Simulation summary

According to DFT (r2SCAN), AlZrCSi (P4/mmm) has a DOS within ~0.2 eV of EF of 0.497 states/eV per atom and an average band velocity magnitude at EF of 5.752 10⁵ m/s. At the DFT (LDA) level, SiC (P63/mmc) shows a DOS within ~0.2 eV of EF of 0.118 states/eV per atom and a ΔE relative to the ZB phase of 730.9 meV/atom. According to DFT-PBEsol, rock salt TiC has a DOS within ~0.2 eV of EF of 0.151 states/eV per atom, an average band velocity magnitude at EF of 5.609 10⁵ m/s, a Hill shear modulus of 190.2 GPa, a Young's modulus (Voigt–Reuss–Hill average) of 461.0 GPa, an elastic tensor component C11 of 556.3 GPa and an elastic tensor component C12 of 121.8 GPa. In the lab, it shows a shear modulus of 193 GPa (298 K), a Young's modulus of 451 GPa (NaCl type, 298 K), a C11 of 500 GPa (NaCl structure) and a C12 of 113 GPa. At the LAK level, HfWN2 (P-6m2) (+4.5% (0001) biaxial strain, out-of-plane dimension fixed) shows a DOS within ~0.2 eV of EF of 0.239 states/eV per atom and an average band velocity magnitude at EF of 2.618 10⁵ m/s. According to DFT-PBEsol, Rb4CuPBr3 (P-6m2) has a DOS within ~0.2 eV of EF of 0.228 states/eV per atom and a largest local spin magnetic moment μ_spin of 0.021 μB. According to DFT (r2SCAN), AlCu3 (P-6m2) has a DOS within ~0.2 eV of EF of 0.203 states/eV per atom, an average band velocity magnitude at EF of 8.886 10⁵ m/s, a Drude plasma energy ħω_p averaged over directions of 6.714 eV, an intraband plasma frequency ωp (E ∥ ab) of 6.314 eV, an unscreened plasma frequency along c of 7.450 eV and a direction-averaged resistivity scaling figure of merit (ρ0λ) of 10.85 10⁻¹⁶ Ω m². According to DFT-PBE, Ag2GaSn (P-6m2) has a DOS within ~0.2 eV of EF of 0.379 states/eV per atom. At the DFT-PBE level, CoNiSi (F-43m) shows a DOS within ~0.2 eV of EF of 1.468 states/eV per atom, an average band velocity magnitude at EF of 2.017 10⁵ m/s, a spin polarisation near the Fermi level of -64.42 % and a largest local spin magnetic moment μ_spin of 1.297 μB. According to DFT (r2SCAN), B2 TaMo has a DOS within ~0.2 eV of EF of 0.615 states/eV per atom, an average band velocity magnitude at EF of 7.638 10⁵ m/s, a Drude plasma energy ħω_p averaged over directions of 8.023 eV and a direction-averaged resistivity scaling figure of merit (ρ0λ) of 6.952 10⁻¹⁶ Ω m². According to LAK, rock salt GdN (-4.5% (001) biaxial strain) has a DOS within ~0.2 eV of EF of 0.038 states/eV per atom, a spin polarisation near the Fermi level of 98.39 % and a largest local spin magnetic moment μ_spin of 6.747 μB. When GdN (Fm-3m) is measured, the ordered moment is 7 μB (film, 79.4 nm, for Gd, SQUID saturation magnetisation). According to PBE+D3(BJ), WAsBr (P-6m2) (at 1.5 GPa) has a DOS within ~0.2 eV of EF of 0.735 states/eV per atom. At the PW91 level, Hf (Fm-3m) shows a DOS within ~0.2 eV of EF of 1.413 states/eV per atom and an average band velocity magnitude at EF of 4.842 10⁵ m/s.